{"compound": "ScMgAu2Si2", "space_group": "P-6m2, no. 187", "method": "r2SCAN", "Fermi-level DOS including spin-orbit effects [per eV per atom]": 0.30}
{"compound": "In(TeO3)Cl", "space_group": "P2_1/c, no. 14", "method": "r²SCAN+rVV10 and r²SCAN", "electron–LO-phonon coupling constant α_e": 3.07, "electron polaron binding energy [meV]": 142, "α_h": 6.22, "effective longitudinal optical phonon frequency [meV]": 44}
{"compound": "Cd4GeTe5", "space_group": "R-3m, no. 166", "method": "SevenNet-l3i5 (machine-learned potential)", "Hill shear modulus [GPa]": 19.39, "Young's modulus (Voigt–Reuss–Hill average) [GPa]": 51.27, "C11 [GPa]": 74.10, "C12 [GPa]": 34.12, "C13 [GPa]": 36.13, "C33 [GPa]": 70.88}
{"compound": "TiRh8Sn2", "space_group": "Immm", "method": "r2SCAN", "n(Ti 3d) per atom summed over filled states": 2.7, "band center ε_3d − E_F of occupied Ti states [eV]": -2.50, "n(Rh 4d) per atom summed over filled states": 8.3, "band center ε_4d − E_F of occupied Rh states [eV]": -2.62, "n(Sn 5s) per atom summed over filled states": 1.4, "band center ε_5s − E_F of occupied Sn states [eV]": -7.96}
{"compound": "La4SnBi2", "space_group": "I-42d", "system": "(310) surface", "method": "PBEsol", "surface energy per unit area [J/m²]": 0.89}
{"compound": "SrPtTeO6", "space_group": "P312", "system": "at 600 K", "method": "r2SCAN", "median mean free path of heat carriers [nm]": 17, "median heat-carrier speed [km s⁻¹]": 2.6, "median heat-carrier lifetime [ps]": 6.9}
{"compound": "8H-ZnS", "system": "-2.4% biaxial strain in the (11-20) plane", "method": "PBEsol", "V/N [A^3/atom]": 18.7, "lab value": "unstrained ZnS (8-layer polytype, P63mc): volume 19.71 Å³/atom (diffraction)"}
{"compound": "TiV2C (001) surface", "space_group": "Cmcm, no. 63", "system": "terminated by a half layer of V, with TiC beneath", "method": "r2SCAN", "electron work function [eV]": 3.86}
{"compound": "YSc2N3", "space_group": "Cmcm, no. 63", "system": "S replacing N (next to 4 Sc and 1 Y), 1 in 18", "method": "rev-vdW-DF2", "remark": "doubtful: it includes the strain energy of another functional's geometry", "energy of substitution [eV]": 0.92}
{"compound": "RbInSnBr6", "space_group": "P312, no. 149", "method": "r²SCAN+rVV10 shifted to the HSE06 gap", "long-wavelength index of refraction": 1.92, "optical permittivity ε_opt": 3.69, "refractive index n (λ = 589 nm)": 2.00, "optical anisotropy Δn in the long-wavelength limit": 0.049, "birefringence at 589 nm": 0.057, "Abbe number V_d": 17}
{"compound": "K4Na2TeO6", "space_group": "P2_1/c, no. 14", "system": "free holes", "method": "r²SCAN+SOC", "remark": "The holes are so heavy that they may hop rather than move in bands, which the calculation assumes", "thermopower S with 1e+18 carriers/cm³ at 600 K [uV/K]": 835, "thermopower S with 1e+19 carriers/cm³ at 600 K [uV/K]": 636, "thermopower S with 1e+20 carriers/cm³ at 600 K [uV/K]": 438, "thermopower S with 1e+21 carriers/cm³ at 600 K [uV/K]": 239}
{"compound": "Sr2RuNbO6", "space_group": "I4/m, no. 87", "system": "99Ru Mössbauer spectroscopy", "method": "r2SCAN", "Ru isomer shift δ (vs. Ru metal) [mm/s]": -0.51, "Ru Mössbauer quadrupole coupling constant e²qQ [mm/s]": -0.39, "EFG V_zz (Ru) [×10²¹ V/m²]": -5.04, "electric field gradient asymmetry η at the ruthenium nucleus": 0.00}